With a learned potential, which relaxed it where DFT didn't, we obtain for MgZnMo<sub>3</sub>N<sub>5</sub> (space group R3m, rhombohedral) a volume from machine-learning force field relaxation without DFT refinement of 9.98 Å3/atom, a formation energy from geometry optimization with a machine learning interatomic potential alone of -0.568 eV per atom and an energy above hull after MLIP-only relaxation of 42 meV/atom.
Measurements on Bi2Te3 (R-3m) find a bulk modulus of 37.4 GPa (at room temperature). With r²SCAN+rVV10, we obtain for bismuth(III) telluride (space group P6<sub>3</sub>/mmc, hexagonal) (spin-unpolarized) a bulk elastic modulus of 28 GPa.